[DFT-PBE] Bi₄Li₂Na₃ (I4/mmm): enthalpy of formation = -0.36 eV per atom
[DFT-PBEsol] cubic dicalcium silicide: bulk elastic modulus = 39 GPa
[DFT-r2SCAN] ordered Sr₀.₇₅Ca₀.₂₅B₂O₄ (P1): density ρ = 3.88 g cm⁻³, formation energy ΔE_cp relative to the most competing phases = 6 meV per atom, atomisation energy per atom = 6.58 eV per atom
[r2SCAN+rVV10] orthorhombic-II zirconium(IV) oxide: magnetic moment per atom = 0.00 μ_B/atom
[B3LYP] galena (lead monosulfide): theoretical bandgap energy = 1.45 eV; vs experiment: band gap = 0.41 eV (powder, diffuse reflectance)
[DFT-r2SCAN] LuMo3B8 (P6/mmm): magnetic moment per atom = 0.00 μ_B/atom
[r2SCAN+rVV10] SbAsTe₂I₂ (P3m1): static dielectric constant = 44.5
[DFT-PBE] TlCuThSe3 (Cmcm): magnetic moment per atom = 0.00 μ_B/atom
[DFT-r2SCAN] LaTiSbO6 (P312): clamped-ion permittivity ε_∞ computed with the r2SCAN functional = 4.24
[DFT-PBEsol] Y₂PBr₂ (P3̄m1): resistivity of a square wire of width 8 nm at 300 K = 33.9 uOhm cm
[DFT-PBE] BiPd2O4 (P42/mmc): volume per atom = 14.2 Å³ per atom
[r2SCAN+rVV10] GdBiCuO4 (I4mm): maximum local moment m_max = 6.87 μ_B, J_s = 0.00 T, energy gain of the FM state over the most stable alternative spin configuration = -42 meV per magnetic atom
[rev-vdW-DF2] Al₃Ni₂Co (P3̄m1) (remark: doubtful: it includes the strain energy of another functional's geometry): enthalpy of formation = -0.63 eV per atom
[r2SCAN+rVV10] DyOCl (R-3m) (remark: 4f moments left out): net sheet magnetisation of a free-standing layer = 0 μB per nm²
[DFT-r2SCAN] GdCmO3 (P3m1): maximum local moment m_max = 6.84 μ_B, J_s = 0.00 T, energy gain of the FM state over the most stable alternative spin configuration = -16 meV per magnetic atom
[DFT-r2SCAN] fcc platinum, at p = 1.5 GPa: room-temperature resistivity = 10.1 uOhm cm; vs experiment: Pt (Fm-3m) at ambient pressure: resistivity = 9.83 μΩ cm (annealed)